1. In7PSb6 (#119): SevenNet-0 (machine-learned potential) frequency of the lowest Γ-point optical mode (negative values denote imaginary frequencies) 23.44 cm^-1
2. Ag2TeO4 (#12): r2SCAN 4d orbital population per Ag atom (occupied states) 9.8, centroid of the occupied Ag 4d PDOS (EF = 0) -2.42 eV, 5s orbital population per Te atom (occupied states) 0.8, centroid of the occupied Te 5s PDOS (EF = 0) -10.88 eV, 5p orbital population per Te atom (occupied states) 1.3, centroid of the occupied Te 5p PDOS (EF = 0) -6.75 eV
3. K2CsNbO4 (#82): MACE-MPA-0 (machine-learned potential) second-order elastic constant C44 7.01 GPa, ν_VRH 0.373, vL (polycrystal) 3.548 km/s, transverse elastic wave velocity in the polycrystal 1.597 km/s, Debye temperature (elastic) 185.2 K
4. pilsenite (Bi4Te3), (0001) surface plane, top layer Bi, then Bi: r²SCAN+rVV10 work function Φ 4.46 eV
5. Pt5Ga3/CdS(10-10) Schottky junction: r²SCAN with HSE06 band edges (remark: this method failed its lab check) electron barrier height 0.43 eV, hole barrier height 1.73 eV
6. Mg5Rh2AgBi2 (#127): r2SCAN 6p orbital population per Bi atom (occupied states) 3.8, centroid of the occupied Bi 6p PDOS (EF = 0) -3.18 eV
7. Cs2S2O6 (#186): r²SCAN shifted to the HSE06 gap direct absorption onset at α = 1 μm⁻¹ 7.09 eV, calculated excess of the optical onset over the energy gap 0.14 eV, direct absorption onset at α = 10 μm⁻¹ 7.21 eV, α_direct at λ = 589 nm 0.00 per μm, ideal solar cell efficiency η (thickness L = 0.5 μm, direct absorption) 0.0 %
8. MnZnMo2O8 (P2), 1 + 1 superlattice: AK13 maximum spin magnetic moment on a single atom 4.483 Bohr magnetons
9. CsScMo2O8 (#164): r²SCAN shifted to the HSE06 gap direct absorption onset at α = 1 μm⁻¹ 5.39 eV, calculated excess of the optical onset over the energy gap 0.18 eV, direct absorption onset at α = 10 μm⁻¹ 5.57 eV, α_direct at λ = 589 nm 0.00 per μm, ideal solar cell efficiency η (thickness L = 0.5 μm, direct absorption) 0.0 %
10. Na2NiAlF7 weberite: r²SCAN+U B/G 1.74, speed of sound (longitudinal) 6.16 km/s, transverse wave speed cT 3.51 km/s, Debye sound velocity vD 3.91 km/s, ΘD 512 K, theoretical minimum κL 1.4 W/m-K
11. a-SnO2–In2O3–Al2O3 (77.3 mol% SnO2, 11.7 mol% In2O3, 11 mol% Al2O3): r²SCAN with HSE06's shift (remark: a learned potential made the glass) n at 633 nm 2.025
12. CuRhIrS4 (Imma): r2SCAN C44 46.6 GPa, C55 43.8 GPa, C66 49.2 GPa
13. Sr2Pt2Al3 (#12): r2SCAN (remark: metallic, and in good metals electrons carry most of the heat) B/G 1.84, speed of sound (longitudinal) 4.33 km/s, transverse wave speed cT 2.43 km/s, Debye sound velocity vD 2.71 km/s, ΘD 287 K, theoretical minimum κL 0.65 W/m-K
14. In(TeO3)Cl (#14): r²SCAN+rVV10 shear modulus G 27.6 GPa, tensile modulus 69.2 GPa, Poisson ratio 0.25, ρ 5.51 g/cm³, hydrostatic bulk modulus 41.9 GPa, universal anisotropy factor AU 3.4
15. Pb3GeSe4 (#123), on the lattice of Pb3SnSe4: PET-OMat-S (machine-learned potential) frequency of the lowest Γ-point optical mode (negative values denote imaginary frequencies) -124.2 cm^-1
16. V2CrIrN (#123): r2SCAN 3d orbital population per V atom (occupied states) 3.7, centroid of the occupied V 3d PDOS (EF = 0) -2.43 eV, 3d orbital population per Cr atom (occupied states) 4.9, centroid of the occupied Cr 3d PDOS (EF = 0) -2.50 eV, 5d orbital population per Ir atom (occupied states) 8.0, centroid of the occupied Ir 5d PDOS (EF = 0) -3.15 eV
17. K3AgF6 (#14): r2SCAN Ag atomic magnetic moment μ(Ag) 0.96 Bohr magnetons
18. calcite-type VBO3, at 300 K: r²SCAN+U a-axis κph within one 100 nm crystallite 21 W/m-K, κL along b in a single 100 nm grain 21 W/m-K, lattice thermal conductivity κL of an individual 100 nm crystallite along the c axis 19 W/m-K
19. Mg3Si2O5(OH)4 (#185): r²SCAN+rVV10 ω_max 3851 cm^-1, ⟨ωph⟩ 736 cm^-1, TD derived from the average phonon frequency 1411 K, maximum phonon gap width Δω_max 2680 cm^-1, zero-point energy 136.8 meV per atom, specific heat capacity at constant volume cV (T = 298 K) 0.969 kJ/(kg K); vs measured: Mg3Si2O5(OH)4 (serpentine): Debye temperature 540 K (from elastic constants)
20. HfZr4Zn3 (#123): r2SCAN optical reflectivity R at 450 nm 52 %, optical reflectivity R at 550 nm 55 %, optical reflectivity R at 633 nm 56 %, optical reflectivity R at 650 nm 56 %
21. UOs3 (#221): r2SCAN ε2^inter(0.5 eV) 56, ε2^inter(0.75 eV) 38, ε2^inter(1 eV) 36, ε2^inter(1.25 eV) 25, ε2^inter(1.5 eV) 30, ε2^inter(2 eV) 36
22. Ca5Ni16H19 (#123): r2SCAN net magnetization 0.15 μB/atom
23. V(CO3)2 (#14): r²SCAN+U ΔEf -1.74 eV atom⁻¹
24. BaSnO3/BaZrO3 interface (substrate: SrHfO3(001)): a dielectric-dependent hybrid with spin–orbit coupling (remark: this method failed a lab check: barrier for electrons) ΔEc (BaZrO3 relative to BaSnO3) 2.168 eV
25. Al3PAs2 (I-4m2): PBEsol static dielectric constant ε0 11.2
26. La13Gd3O24 (#1): r2SCAN μ_0M_s 0.11 T
27. MnNbO4 (#109): r²SCAN+U ρ 5.23 g/cm³; vs measured: MnNbO4 (rutile, P42/mnm): density 5.02 g/cm³ (293 K, pycnometry)
28. Ni2SbTe (#57): r2SCAN 3d orbital population per Ni atom (occupied states) 8.9, centroid of the occupied Ni 3d PDOS (EF = 0) -2.14 eV, 5s orbital population per Sb atom (occupied states) 1.7, centroid of the occupied Sb 5s PDOS (EF = 0) -9.93 eV, 5p orbital population per Sb atom (occupied states) 3.4, centroid of the occupied Sb 5p PDOS (EF = 0) -4.03 eV
29. MnCoNi4 (Pmm2), at 20 GPa: MEAM (force field) V/N 10.3 A^3/atom
30. NaAcBe2H8 (#147): HSE06 calculated min. direct gap 5.01 eV, calculated SOC-corrected band gap 4.86 eV, calculated min. direct gap (incl. SOC) 4.89 eV
31. NbP (#109): r2SCAN C11 349 GPa, C12 148 GPa, C13 124 GPa, C33 281 GPa, C44 111 GPa, C66 185 GPa; vs measured: C11 350 GPa (tetragonal non-centrosymmetric, single crystal, 77 K, ultrasound pulse-echo), C33 280 GPa (tetragonal, 1.8 K, ultrasound pulse-echo with density), C44 109 GPa (tetragonal non-centrosymmetric, single crystal, 77 K, ultrasound pulse-echo), C66 200 GPa (tetragonal non-centrosymmetric, single crystal, 77 K, ultrasound pulse-echo)
32. GeO2(10-11) (P3_121)/B(11-20) (R-3m) stack: r²SCAN+rVV10 shortest distance across the interface 1.42 angstrom